First-principles data

β-Sn by DFT (r2SCAN) => ΔSC 0.53 meV, superconducting gap spread 54 %, superconducting London penetration depth 29 nm, SC coherence length (ξ) 310 nm, renormalized Sommerfeld coefficient γ0(1 + λep) 1.8 mJ/(K² mol of formula units), N_↑(EF) + N_↓(EF) 0.44 per eV per atom; vs experiment: Sommerfeld coefficient = 1.8 mJ/(mol K²) (normal state, low-temperature calorimetry)
SrAuSi3 [I4mm] by DFT (r2SCAN) => ΔSC 0.20 meV, superconducting gap spread 52 %, superconducting London penetration depth 47 nm, SC coherence length (ξ) 630 nm, renormalized Sommerfeld coefficient γ0(1 + λep) 4.3 mJ/(K² mol of formula units), N_↑(EF) + N_↓(EF) 0.24 per eV per atom; vs experiment: Sommerfeld coefficient = 6 mJ/(mol K²) (BaNiSn3 type, polycrystal, specific heat)
MoP [Pnma] by DFT (r2SCAN) => ΔSC 0.16 meV, superconducting gap spread 48 %, superconducting London penetration depth 69 nm, SC coherence length (ξ) 350 nm, renormalized Sommerfeld coefficient γ0(1 + λep) 3.2 mJ/(K² mol of formula units), N_↑(EF) + N_↓(EF) 0.47 per eV per atom; vs experiment: MoP (P-6m2): Sommerfeld coefficient = 2.38 mJ/(mol K²) (from the heat capacity, on a single crystal)
cubic Laves phase BiAu₂ by DFT (r2SCAN) => ΔSC 0.48 meV, superconducting gap spread 53 %, superconducting London penetration depth 64 nm, SC coherence length (ξ) 180 nm, renormalized Sommerfeld coefficient γ0(1 + λep) 3.2 mJ/(K² mol of formula units), N_↑(EF) + N_↓(EF) 0.21 per eV per atom; vs experiment: Sommerfeld coefficient = 2.301 mJ/(mol K²) (by low-temperature heat capacity, on a single crystal)
CaPd2P2 [I4/mmm] by DFT (r2SCAN) => ΔSC 0.12 meV, superconducting gap spread 86 %, superconducting London penetration depth 47 nm, SC coherence length (ξ) 830 nm, renormalized Sommerfeld coefficient γ0(1 + λep) 6.0 mJ/(K² mol of formula units), N_↑(EF) + N_↓(EF) 0.35 per eV per atom; vs experiment: Sommerfeld coefficient = 6.2 mJ/(mol K²) (by low-temperature heat capacity, on a single crystal)
PtLa [Cmcm, orthorhombic] by DFT (r2SCAN) => ΔSC 0.053 meV, superconducting London penetration depth 45 nm, SC coherence length (ξ) 1700 nm, renormalized Sommerfeld coefficient γ0(1 + λep) 4.9 mJ/(K² mol of formula units), N_↑(EF) + N_↓(EF) 0.72 per eV per atom, plasma energy ħω_p 5.3 eV; vs experiment: Sommerfeld coefficient = 6 mJ/(mol K²)